Laboratory data

Experiments find that NbFeSb (F-43m, 12 atoms per cell, polycrystal, 95.1% dense, X-ray diffraction) has a cell volume of 210 Å³.